What is the ionization energy of F? It is 1681 kJ/mol.

For Ne, the ionization energy is 2081 kJ/mol.